Computed values

As measured, MgTiO3 (R-3) has a bulk modulus of 161 GPa (single crystal, high-pressure single-crystal X-ray diffraction). With r2SCAN+rVV10, we obtain for geikielite (MgTiO3) a bulk modulus of 183 GPa.